DFT results

| formula | space group | case | lab value | method | result |
|---|---|---|---|---|---|
| selenium disulphide (SeS2) | P-3m1 | - | - | r2SCAN+D4, averaged at 300 K | average hole effective mass 0.69 m_e |
| RuIF5 | P-1 | - | - | r2SCAN+rVV10 | enthalpy of formation -1.62 eV/atom |
| GaAu2 | Cmc21 | - | - | DFT (r2SCAN) | calculated density 14.92 g/cm³; cohesive energy (E_coh) 3.36 eV/atom; electronic density of states at the Fermi level N(EF) 0.16 per eV per atom |
| Mn2VLi6F18 | P321 | - | - | PBE+U | magnetic moment per atom 0.26 μ_B/atom |
| AlSb doped to 10^19.3 cm⁻³ with beryllium and grown at 900 °C with the anion chemical potential a fraction 0.6 of the way from the anion-poor to the anion-rich limit | - | - | - | r2SCAN | base-10 logarithm of the hole concentration per cm³ 19.30; solid solubility as log10(atoms/cm³) 20.04; supersaturation expressed as a chemical potential difference -0.366 eV |
| NaSbP2Se6 | P21 | - | - | DFT (r2SCAN) | calculated density 4.21 g/cm³; E_compound − E_competing phases 10 meV per atom; cohesive energy (E_coh) 2.95 eV/atom |
| Cs2CaHfTe4 | I-42m | - | - | DFT (r2SCAN) | r2SCAN high-frequency relative permittivity 4.87 |
| AgK2P | Cmcm | - | volume 28.14 Å³/atom (diffraction) | r2SCAN+rVV10 | V/N 27.4 Å³ per atom |
| KH2SI | Pmma | - | - | rev-vdW-DF2 | calculated density 2.25 g/cm³; E_compound − E_competing phases 33 meV per atom |
| TiCrTe2 | P-3m1 | - | - | DFT (r2SCAN) | V/N 23.5 Å³ per atom |
| ordered NbAs0.5P0.5(010) surface | Imm2 | d_slab = 6.9 Å | - | DFT (PBE) | electronic density of states near the Fermi level (within about 0.2 eV) 0.599 states/eV per atom |
| SnPbTe2 | R-3m | - | - | LDA (VWN) | theoretical min. direct gap 0.383 eV |
| InNbTi2 | P4/mmm | - | - | r2SCAN+rVV10 | enthalpy of formation -0.21 eV/atom |
| Cu3Ag5S4 | P2/m | - | - | r2SCANh | magnetic moment per atom 0.00 μ_B/atom |
| Li2B3H11 | P1 | - | - | DFT (PBE) | calculated density 0.55 g/cm³; cohesive energy (E_coh) 3.18 eV/atom |
| kotoite-type cobalt(II) orthoborate | - | - | - | r2SCAN+U | calculated density 4.67 g/cm³; E_compound − E_competing phases 10 meV per atom |